Formula  Space group  System  Theory  Remark  Result  experimental value
Ga<sub>16</sub>PdSr<sub>7</sub>Te<sub>16</sub>Se<sub>16</sub>  C2  -  HSEsol  -  density 5.25 g/cm³; energy above competing phases 43 meV/atom  -
Zn<sub>5</sub>Mg<sub>3</sub>S<sub>6</sub>Te<sub>2</sub>  P3m1  -  r2SCAN+rVV10+SOC  -  formation energy -1.10 eV/atom  -
SrVTeO₆  P-31c  at a temperature of 300 K  r2SCAN  -  median free path (heat carriers) 20 nm; median speed (heat carriers) 3.0 km/s; median lifetime (heat carriers) 6.3 ps  -
BaFe2Si2  I4/mmm  (101) surface, 11.4 Å film  BEEF-vdW  -  magnetic moment 0.65 μB/atom  -
pseudowollastonite-type barium metagermanate  -  -  r2SCAN with HSE06 band edges  only lower bounds  p type limit above valence band 1.35 eV; n type limit below conduction band 0.64 eV  -
WCo4Pt  F-43m  -  MACE-MPA-0 (machine-learned potential)  without LO-TO splitting  highest zone-center phonon 286 cm-1  -
scandium sesquitelluride (Sc<sub>2</sub>Te<sub>3</sub>)  P-31c  at 300 K  r2SCAN+rVV10  -  cubic forces at classical thermal displacements percent of harmonic 19; four phonon percent of heat carrying phonons scattering 4  -
Zn<sub>3</sub>Pt<sub>4</sub>Ti  Pmma  -  r2SCAN  -  mean interband ε2 from 800 to 2500 nm 40  -
Zn<sub>2</sub>Be<sub>2</sub>STe<sub>3</sub>  Pmm2  at 1 GPa  r2SCAN  -  calculated smallest direct gap 1.961 eV  -
W<sub>3</sub>Ge  Pm-3n  -  HSE06  -  volume 15.2 Å³/atom  -
LuCaTeSe  R3m  -  TPSS  -  calculated band gap 0.00 eV  -
2H-tungsten(IV) selenide  P6<sub>3</sub>/mmc  nitrogen-molybdenum pair (N<sub>Se</sub>–Mo<sub>W</sub>)  HSE06  -  transition level above valence band (0/-1) 0.37 eV; transition level below conduction band (0/-1) 1.08 eV  -
ZnFr<sub>4</sub>As<sub>2</sub>  R-3m  -  r2SCAN+rVV10  -  electron effective mass 0.23 m_e  -
C16H18CuO10  P-1  -  r2SCAN+rVV10  -  magnetisation 0.029 T  -
Fe2NbIn  P4/mmm  -  r2SCAN  -  mean Bader charge (Fe) -0.29 e; mean Bader charge (Nb) 0.72 e; mean Bader charge (In) -0.15 e  -
YC6  R-3m  -  LDA  -  density of states within about 0.2 eV of the Fermi level 0.219 states/eV per atom  -
Al<sub>2</sub>GaSb<sub>3</sub>  Pmn2<sub>1</sub>  -  PBEsol  without LO-TO splitting  highest zone-center phonon 327 cm-1  -
Co<sub>3</sub>Mn  I4/mmm  -  r2SCAN with spin–orbit coupling  -  spin magnetisation 2.26 T  Co0.75Mn0.25 (alloy, Fm-3m): saturation moment per atom = 0.5 μB (magnetisation)
Cr<sub>5</sub>Se<sub>8</sub>  C2/m  -  r2SCAN  -  formation energy -0.79 eV/atom  -
mullite-type Bi<sub>2</sub>Al<sub>4</sub>O<sub>9</sub>(010)/orthorhombic Sr<sub>2</sub>Nb<sub>2</sub>O<sub>7</sub>(010)  -  -  r2SCAN+rVV10 with HSE06 band edges  -  valence offset (film less substrate) -0.0294 eV; conduction offset (film less substrate) -0.222 eV  -
Bi<sub>2</sub>ZnSr<sub>6</sub>  P-62m  -  r2SCAN+rVV10  -  calculated band gap 0.00 eV  -
ZrIrPdAl  F-43m  -  r2SCAN  -  formation energy -0.91 eV/atom  -
SrV<sub>2</sub>P<sub>4</sub>O<sub>14</sub>  P-1  -  r2SCAN+U  -  energy above hull 0.0 meV/atom; density 3.44 g/cm³  -
Sr2InSn  Fm-3m  -  r2SCAN  -  calculated band gap with spin-orbit coupling 0.00 eV  -